Calculated properties

Task: estimate the r2SCAN with spin–orbit coupling result for GaAg2BSe4 (I-4).
Answer: σ/τ (undoped, 900 K) 0.0029 ×10¹⁸ per Ω m s

Q: What does r2SCAN+rVV10 with HSE06 band edges give for a bilayer with TeO2 on top of HfS2 (remark: this method failed a lab check: barrier for holes)?
A: The VBO (bottom layer − the top layer) is -0.251 eV.

Q: What does r2SCAN shifted to the HSE06 gap with spin–orbit coupling give for Rb2N3I (P4/mbm)?
A: The direct-transition absorption onset at α = 1 × 10⁴ cm⁻¹ is 5.34 eV, the calculated onset energy in excess of the band gap Eg is 0.19 eV, the direct-transition absorption onset at α = 10 × 10⁴ cm⁻¹ is 5.81 eV, the absorption coefficient at 589 nm from direct transitions is 0.00 per μm and the ideal solar cell efficiency for a 0.5 μm thick absorber with direct absorption only is 0.0 %.

Task: estimate the r2SCANh result for alpha-Al4SiC4 (+2% uniaxial strain along [0001], other dimensions held).
Answer: calculated minimum vertical band gap 2.751 eV
Experimentally, unstrained Al4SiC4 (hexagonal wurtzite-type Al4SiC4, P63mc) has a smallest direct gap of 3.2 eV (phase modulated spectroscopic ellipsometry).

Task: estimate the DFT-r2SCAN result for CuCe2KS4 (Cmcm).
Answer: conduction-band density-of-states effective mass 1.3 m_0, Nc at 300 K 3.6e+19 per cm³, energy distance to the next-lowest conduction band with the same spin orientation 0.00 eV, density-of-states mass md* for holes 26 m_0, VB effective density of states at 300 K 3.2e+21 per cm³ and valence-band separation Ev1 − Ev2 within the VBM spin channel 0.00 eV

Task: estimate the DFT-r2SCAN result for Ir3Ru2Gd2B4 (Fmmm).
Answer: number of 5d electrons per iridium atom in filled states 7.8, EF-referenced center of mass of the occupied Ir 5d partial DOS -3.78 eV, number of 2p electrons per boron atom in filled states 2.4 and EF-referenced center of mass of the occupied B 2p partial DOS -4.23 eV

Task: estimate the r2SCAN+U result for MnCo3MgO8 (C2).
Answer: zz component of the Mg electric-field-gradient tensor in its principal axis system -1.28 ×10²¹ V/m², ηQ(Mg) 0.92, Mg quadrupolar coupling magnitude 6.14 MHz, highest nuclear quadrupole resonance frequency of magnesium 1.64 MHz, zz component of the Mn electric-field-gradient tensor in its principal axis system 1.65 ×10²¹ V/m² and ηQ(Mn) 0.39

Task: estimate the r2SCAN with spin–orbit coupling result for BiS2 (C2/m) (remark: The undoped crystal's own electrons and holes change the coefficient by 10 μV/K or more up to 10¹⁸ per cm³ at 900 K, and the second set's often at heavier doping and lower temperature too. Those values hang on the gap, and on giving electrons and holes the same relaxation time. r2SCAN usually makes a gap too narrow. HSE06 gives these bands a gap of 1.23 eV).
Answer: intrinsic conductivity per unit relaxation time (σ/τ) along the best-conducting principal axis at T = 600 K 0.0016 ×10¹⁸ per Ω m s, intrinsic conductivity per unit relaxation time (σ/τ) along the best-conducting principal axis at T = 900 K 0.059 ×10¹⁸ per Ω m s, undoped electrical conductivity over relaxation time along the second principal axis at 600 K 0.0010 ×10¹⁸ per Ω m s, undoped electrical conductivity over relaxation time along the second principal axis at 900 K 0.043 ×10¹⁸ per Ω m s, smallest principal value of intrinsic σ/τ at 600 K 0.00024 ×10¹⁸ per Ω m s and smallest principal value of intrinsic σ/τ at 900 K 0.010 ×10¹⁸ per Ω m s

Task: estimate the DFT-r2SCAN result for InPd4Sc5 (P4/mmm).
Answer: number of 5p electrons per indium atom in filled states 2.5 and EF-referenced center of mass of the occupied In 5p partial DOS -2.56 eV

Q: What does r2SCAN, harmonic give for GaInZnO4 (R3m)?
A: The max. phonon freq. (r2SCAN) is 672 cm-1, the softest cell-doubling zone-boundary phonon in r2SCAN (imaginary frequencies given as negative) is 48 cm-1, the upper-to-lower edge frequency ratio of the lowest phonon band gap (r2SCAN, 1 if no gap) is 1, the one-dimensional root-mean-square displacement of indium at 0 K from r2SCAN is 0.033 angstrom, the indium phonon band centre ωav (r2SCAN) is 173 cm-1 and the indium mean force constant ⟨F⟩ calculated with r2SCAN is 262 N/m.

Q: What does HISS give for Al7As4Sb3 (R3m)?
A: The calculated bandgap energy is 1.50 eV.
Experiment gives Al7As4Sb3 (alloy, F-43m) a band gap of 1.64 eV (film, photocurrent spectrum).

Task: estimate the DFT-r2SCAN result for Ga8ZnSc2 (P4/mmm).
Answer: Sc 3d contribution to N(EF) in states per eV per Sc atom 0.55, Zn 3d contribution to N(EF) in states per eV per Zn atom 0.023, Ga 4s contribution to N(EF) in states per eV per Ga atom 0.093 and Ga 4p contribution to N(EF) in states per eV per Ga atom 0.23

Task: estimate the r2SCAN+rVV10 result for InZnKBr4 (P2_1/m).
Answer: hull distance 9 meV/atom, cohesive energy (E_coh) 2.82 eV/atom and ρ 4.03 g/cm^3

Q: What does r2SCAN+rVV10 give for the (100) surface of C4H7N8NaO3 (P-1) (ending in H over HON, from the bulk band edges)?
A: The surface electron affinity is 2.75 eV.

Task: estimate the DFT-r2SCAN result for InFeTi2 (P4/mmm).
Answer: zz component of the Ti electric-field-gradient tensor in its principal axis system 0.82 ×10²¹ V/m², ηQ(Ti) 0.00, Ti quadrupolar coupling magnitude 4.92 MHz, highest nuclear quadrupole resonance frequency of titanium 1.05 MHz, zz component of the Fe electric-field-gradient tensor in its principal axis system 1.86 ×10²¹ V/m² and ηQ(Fe) 0.00

Task: estimate the r2SCAN+rVV10 with HSE06 band edges result for YN(100) on a PrSF(001) substrate (remark: 4f levels left out).
Answer: VBO (film − the substrate) 1.52 eV and CBO (film − the substrate) 0.511 eV

Task: estimate the r2SCAN+rVV10 result for C11H13BrO (P21).
Answer: electron effective mass along the b axis 1.6 m_0, electron effective mass in a direction tilted 8 degrees from the c axis 9.2 m_0 and electron effective mass at 8° from the normal to the bc plane 27 m_0

Task: estimate the DFT-r2SCAN result for TbIr2B2 (Fddd).
Answer: optical absorption per unit volume of a small spherical particle in water between 400 and 700 nm 12 μm²/μm³ and optical absorption per unit volume of a small spherical particle in water between 700 and 1350 nm 11 μm²/μm³

Q: What does DFT-HSE06 give for CuInSnSe4 (I-4)?
A: The electronic contribution to the dielectric constant is 7.76, the index of refraction is 2.78, the optical anisotropy Δn is 0.049, the sub-gap reflectivity R is 0.222 and the electronic polarizability volume is 30.5 Å³ per formula unit.

Q: What does r2SCAN shifted to the HSE06 gap give for NbIr2Ba3O9 (P6_3/mmc)?
A: The refractive index perpendicular to the c axis at 589 nm is 2.40 and the c-axis refractive index at 589 nm is 3.13.

Task: estimate the DFT-r2SCAN result for Zn3Pt2Pd (P4/mmm).
Answer: critical temperature for superconductivity with Coulomb parameter μ* = 0.10 0.00 K and critical temperature for superconductivity with Coulomb parameter μ* = 0.16 0.00 K

Q: What does r2SCAN+rVV10 with HSE06 band edges give for a bilayer with TeO2 on top of phosphorene (remark: this method failed a lab check: barrier for holes)?
A: The VBO (bottom layer − the top layer) is 1.238 eV.

Task: estimate the r2SCAN+U result for Fe6Ca2O11 (R32) (remark: the magnetic order is undecided).
Answer: site magnetic moment (max.) 4.00 μ_B, saturation magnetization 0.70 T and energetic preference for ferromagnetism over the lowest-lying alternative ordering -117 meV per magnetic atom

Task: estimate the DFT-r2SCAN result for LaAcNpN4 (I4mm).
Answer: E_f -1.51 eV/atom

Task: estimate the r2SCAN+rVV10 result for amorphous Si38H35N27 at 2.098 g/cm³ (remark: a learned potential made the glass; this method failed its lab check; its conductivities tend to be low).
Answer: Allen–Feldman thermal conductivity κAF at 300 K 0.645 W/m·K and thermal diffusivity κ/(ρc) at 300 K 0.361 mm²/s

Q: What does DFT-r2SCAN give for HfSi on Si(001), with segregated Sn?
A: The interfacial energy σ is 1.82 J/m².

Q: What does DFT-HSE06 give for gamma-CuBr (F-43m)?
A: The elastic stiffness coefficient c33 is 50.2 GPa, the elastic stiffness coefficient c44 is 17.2 GPa and the elastic stiffness coefficient c66 is 17.2 GPa.
Measurements on it find a C44 of 14.7 GPa.

Q: What does DFT-r2SCAN give for InZn2Th2 (Cmmm)?
A: The imaginary part of the interband dielectric function at 0.5 eV is 55, the imaginary part of the interband dielectric function at 0.75 eV is 46, the imaginary part of the interband dielectric function at 1 eV is 43, the imaginary part of the interband dielectric function at 1.25 eV is 40, the imaginary part of the interband dielectric function at 1.5 eV is 45 and the imaginary part of the interband dielectric function at 2 eV is 32.

Task: estimate the r2SCAN with spin–orbit coupling result for cubic antiperovskite Ca3GeO (Pm-3m) (remark: The undoped crystal's own electrons and holes change the coefficient by 10 μV/K or more up to 10¹⁹ per cm³ at 600 K and up to 10¹⁹ at 900 K, and the second set's often at heavier doping and lower temperature too. Those values hang on the gap, and on giving electrons and holes the same relaxation time. r2SCAN usually makes a gap too narrow. HSE06 gives these bands a gap of 0.44 eV).
Answer: intrinsic charge-carrier density (ni, 300 K) 7.3e+16 per cm³, intrinsic charge-carrier density (ni, 600 K) 1.7e+18 per cm³ and intrinsic charge-carrier density (ni, 900 K) 7.5e+18 per cm³

Q: What does r2SCAN and r2SCAN+rVV10 give for C3H5LiO2 (P2_1/c)?
A: The electronic contribution to the dielectric constant is 2.27, the ionic dielectric constant ε_ion is 0.93, the index of refraction is 1.51, the optical anisotropy Δn is 0.083, the sub-gap reflectivity R is 0.041 and the electronic polarizability volume is 6.93 Å³ per formula unit.

Q: What does DFT-r2SCAN give for Y5Pd2In4 (Pbam)?
A: The 44 component of the elastic stiffness tensor in Voigt notation is 40.5 GPa, the 55 component of the elastic stiffness tensor in Voigt notation is 50.1 GPa and the 66 component of the elastic stiffness tensor in Voigt notation is 40.3 GPa.

Q: What does r2SCAN+rVV10 with HSE06 band edges give for Zn vacancy in Cd4ZnTe5 (R3m)?
A: The (2+/0) CTL above the VBM is 0.02 eV, the (2+/0) CTL below the CBM is 1.55 eV, the (-/2-) CTL above the VBM is 0.66 eV and the (-/2-) CTL below the CBM is 0.92 eV.